Calculations on TlCu2Se2 (I4/mmm) with r2SCAN yield a D(E_F) of 0.44 per eV per atom. With r2SCAN, we obtain for Al2O3 (Pna21) a mean on-site force constant Φ_ii of Al of 367 N/m and a mean on-site force constant Φ_ii of O of 305 N/m. Calculations on W2MoSe4S2 (P3m1) with r2SCAN and r2SCAN+rVV10 (remark: signs depend on the cell's orientation) yield a Pockels tensor component r33 (electronic part) of 0.59 pm/V, a Pockels tensor component r22 (electronic part) of 0.39 pm/V, a Pockels tensor component r51 (electronic part) of -0.18 pm/V and a Pockels tensor component r13 (electronic part) of -0.07 pm/V. Calculations on ordered ZnS0.5Se0.5 (P-4m2) (under 4.5 GPa pressure) with r2SCAN (remark: without LO-TO splitting) yield a highest optical phonon frequency at Γ of 340 1/cm. Calculations on Rh substituting for Sn in FeSn2 (I4/mcm) (1 in 16) with PBEsol (remark: not the ground state) yield a cell parameter a of 6.427 Å, a c lattice constant of 5.157 Å, an average nearest-neighbor distance at the 15-coordinate dopant site of 3.075 Å and a volumetric strain based on volume per atom of -2.063 %. Calculations on C4H14N2O11S2U (C2/c) with r2SCAN+rVV10 yield a U 5f orbital occupancy per atom of 2.6, a VBM-referenced center of mass of the occupied U 5f partial DOS of -1.72 eV, a C 2p orbital occupancy per atom of 2.9, a VBM-referenced center of mass of the occupied C 2p partial DOS of -4.67 eV, an O 2p orbital occupancy per atom of 4.8 and a VBM-referenced center of mass of the occupied O 2p partial DOS of -2.64 eV. Calculations on Ce6BiS12 (R-3) with HSE06 yield a magnitude of the largest Ce magnetic moment within atomic spheres of 0.84 μB and a magnitude of the largest S magnetic moment within atomic spheres of 0.12 μB. Calculations on K2MgRuH6 (P-3m1) (300 K) with r2SCAN yield a median mean free path (MFP) of heat-conducting phonons of 24 nm and a median v_g (heat carriers) of 4.6 km/s. Calculations on rhombohedral boron nitride (under 4 GPa pressure) with PBEsol on HSE06 bands with spin–orbit coupling yield an orientation-averaged electron mobility at 300 K of 293.2 cm²/Vs, a μ_n (⊥ c, T = 300 K) of 341.9 cm²/Vs, a c-axis electron mobility μ_n (300 K) of 195.9 cm²/Vs, a directionally averaged hole mobility at 300 K of 133.7 cm²/Vs, a μ_h (⊥ c, 300 K) of 179.7 cm²/Vs and an out-of-plane (c-axis) hole mobility at 300 K of 41.62 cm²/Vs. As measured, BN (F-43m) at ambient pressure has an electron mobility of 825 cm²/(V s) (295 K, Hall mobility, Hall effect). As measured, BN (cubic, F-43m) has a hole mobility of 500 cm²/(V s) (5e+18 carriers per cm³, Hall mobility, p-type). As measured, BN (zincblende, F-43m) has an electron mobility of 200 cm²/(V s) (n-type, highest achieved, donor density 6e16 cm-3). With r2SCAN+rVV10, we obtain for HTeO3 (Pna21) a linear pressure coefficient of E_g of 16.6 meV/GPa, a calculated V(dE_g/dV) of -0.81 eV, a calculated volume deformation potential of the minimum direct band gap of -0.88 eV and a bulk modulus of 48.5 GPa. With r2SCAN, we obtain for Ti3Co5P4 (Pm) a Ti 3d orbital occupancy per atom of 3.1, a Ti 3d-band center vs. E_F (occupied states) of -2.57 eV, a Co 3d orbital occupancy per atom of 7.9, a Co 3d-band center vs. E_F (occupied states) of -2.34 eV, a P 3p orbital occupancy per atom of 3.8 and a P 3p-band center vs. E_F (occupied states) of -5.37 eV. With PBEsol, we obtain for Ni3InSn2 (P6/mmm) an isotropic shear modulus μ (Hill approximation) of 58.73 GPa, a polycrystalline Young's modulus (Hill) of 152.7 GPa, an elastic tensor component C11 of 201.5 GPa, an elastic tensor component C12 of 100.2 GPa, an elastic tensor component C13 of 74.51 GPa and an elastic tensor component C33 of 246.9 GPa. With r2SCAN, we obtain for PbCd4Te2Se3 (Cm) (remark: doubtful: the cell and its end members may not have kept one structure) a ΔE_mix vs. Imm2 PbCd4Te5 and Imm2 PbCd4Se5 of -1.021 meV/atom. Calculations on a (1 1 0)-oriented surface of clausthalite (lead selenide) with r2SCAN yield a surface formation energy of 0.31 J/m². Calculations on Y3Ru2Ga4 (C2/m) with r2SCAN yield a shear modulus of 49.3 GPa, a Young's modulus (Y) of 127 GPa, a Poisson's ratio (μ) of 0.29, a D_calc of 6.93 g/cm3, a bulk modulus of 99.7 GPa and an elastic anisotropy index Aᵁ of 1.1. Calculations on CdMg2Zn2SeTe4 (Cm) with r2SCAN yield a mean Cd-site bond distance (CN = 4) of 2.795 Å.